| Formula | Symmetry | System | Method | Remark | Result | lab value |
|---|---|---|---|---|---|---|
| monoclinic AgAl5Ga4 | C2/m, no. 12 | - | DFT (r2SCAN) | - | perceptual lightness L* 96; CIELAB a* 0.00; b* value 1; C* (CIELAB color) 1 | - |
| tetragonal BiPd9Ti2 | P4/mmm, no. 123 | - | DFT (r2SCAN) | - | real relative permittivity (n² − k²) at 633 nm 4.5; imaginary part of the dielectric constant at a wavelength of 633 nm 42 | - |
| monoclinic Al4O7Zn | C2/c, no. 15 | - | DFT (r2SCAN) | - | theoretical E_gap 4.70 eV | - |
| tetragonal AlMnPd2 | P4/mmm, no. 123 | - | DFT (r2SCAN) | - | perceptual lightness L* 75; CIELAB a* 1; b* value -3; C* (CIELAB color) 3 | - |
| trigonal LiMoO4Rb | P31c, no. 159 | +0.5% (0001) biaxial strain | DFT (PBEsol) | doubtful | effective mass of electrons 4.50 m_0 | - |
| cubic Ba2FeO6Sr | Fm-3m, no. 225 | - | DFT (r2SCAN) | - | ΔHf -2.32 eV atom⁻¹ | - |
| trigonal Br6Cl2Fe2Sn | P-3, no. 147 | - | r2SCAN+U+rVV10 shifted to the HSE06 gap | - | refractive index in the long-wavelength limit 2.07; ε∞ 4.31; real part of the complex refractive index at 589 nm 2.58; Δn (long-wavelength limit) 0.002; optical anisotropy Δn (589 nm) 0.201; energy at which direct absorption first reaches 1 per micrometre 2.26 eV | - |
| K2CaSnTe4 | I-42m | - | r2SCAN+rVV10 | - | E above hull 31 meV atom⁻¹; cohesion energy 3.27 eV atom⁻¹; density 4.42 g/cc; E_form (SOC) -1.075 eV atom⁻¹ | - |
| rhombohedral CrCs2O12Te3 | R-3m, no. 166 | - | DFT (r2SCAN) | - | E above hull 0.0 meV atom⁻¹; cohesion energy 4.03 eV atom⁻¹; density 5.74 g/cc; E_form (SOC) -1.476 eV atom⁻¹ | - |
| orthorhombic As4BaNi2 | Immm, no. 71 | - | DFT (r2SCAN) | - | ΔHf -0.55 eV atom⁻¹ | - |
| TeZn | - | - | HSE06+D3 | - | theoretical E_gap 2.43 eV | band gap 2.26 eV |
| rhombohedral Ge3Pb2 | R3m, no. 160 | lattice fixed to that of Sn2Ge3 | DFT (PBEsol) | - | theoretical E_gap 0.00 eV | - |
| cubic Sb3Sc4 | I-43d, no. 220 | - | DFT (r2SCAN) | metallic, and in good metals electrons carry most of the heat | ratio of bulk to shear moduli (K/G) 1.90; speed of longitudinal sound waves 4.86 km s⁻¹; S-wave velocity VS 2.70 km s⁻¹; Debye sound velocity vD 3.01 km s⁻¹; Debye temperature θD 312 K; glass limit of κ_lat 0.69 W/m-K | - |
| cubic CaInZn2 | Fm-3m, no. 225 | - | DFT (r2SCAN) | - | perceptual lightness L* 89; CIELAB a* -1; b* value 11; C* (CIELAB color) 11 | - |
| Fe8Rh7Ag | Pm-3m | - | DFT (r2SCAN) | - | site magnetic moment (max.) 3.39 μ_B; magnetization 1.80 T; Fermi-level spin polarization magnitude 78 %; lowest energy among non-FM spin configurations, referenced to FM 64 meV per magnetic atom | - |
| tetragonal FeMnTi2 | P4/mmm, no. 123 | - | DFT (r2SCAN) | - | volume 13.0 Å3/atom | - |